| Formula | Space group | Theory | Result | experiment |
|---|---|---|---|---|
| AgCuGa2O4 | P-6m2, No. 187 | DFT (r2SCAN) | maximum TSM electromechanical coupling k² 0.0 %; max. e31,f (clamped film) 0.01 C m⁻²; maximum piezoelectric energy-harvesting figure of merit (FOM) 0 GPa | - |
| ordered Cs1.5Li0.5ThSe3 | C2/m, No. 12 | r2SCAN+rVV10 | Li-site Vzz 0.028 ×10²¹ V/m²; asymmetry parameter η of the Li EFG tensor 0.66; unsigned quadrupole coupling constant (QCC) of Li 0.027 MHz; highest nuclear quadrupole resonance frequency of lithium 0.014 MHz; Th-site Vzz 9.45 ×10²¹ V/m²; asymmetry parameter η of the Th EFG tensor 0.12 | - |
| tetragonal BaMoO4 | - | rVV10 | V/N 16.9 Å3/atom | volume 16.67 Å³/atom (298 K, diffraction) |
| ScTaN2 | P63/mmc, No. 194 | DFT (r2SCAN) | average Sc Bader charge 1.83 e; average Ta Bader charge 1.81 e; average N Bader charge -1.82 e | - |
| Ti2Ni2Pt | P4/mbm, No. 127 | DFT (r2SCAN) | Ti-site Vzz -1.59 ×10²¹ V/m²; asymmetry parameter η of the Ti EFG tensor 0.23; unsigned quadrupole coupling constant (QCC) of Ti 9.49 MHz; highest nuclear quadrupole resonance frequency of titanium 2.02 MHz; Ni-site Vzz 8.15 ×10²¹ V/m²; asymmetry parameter η of the Ni EFG tensor 0.14 | - |
| Mn6O11F | C2 | r2SCAN+U | 11 component of the elastic stiffness tensor in Voigt notation 450 GPa; 12 component of the elastic stiffness tensor in Voigt notation 87.9 GPa; 13 component of the elastic stiffness tensor in Voigt notation 171 GPa; 22 component of the elastic stiffness tensor in Voigt notation 383 GPa; 23 component of the elastic stiffness tensor in Voigt notation 93.5 GPa; 33 component of the elastic stiffness tensor in Voigt notation 445 GPa | - |
| Bi2B8O15 | P-1 | DFT (r2SCAN) | electron DOS mass mde 3.0 m_0; effective density of states for electrons at T = 300 K 1.3e+20 per cm³; energy of the next conduction band above the lowest one 0.03 eV; hole effective mass mh* 2.2 m_0; hole density-of-states effective mass 2.3 m_0; 300 K effective density of valence-band states NV 9e+19 per cm³ | - |
| Hf2CuAs | P21/m, No. 11 | DFT (r2SCAN) | Im ε_inter at ħω = 3 eV 12; Im ε_inter at ħω = 5 eV 11 | - |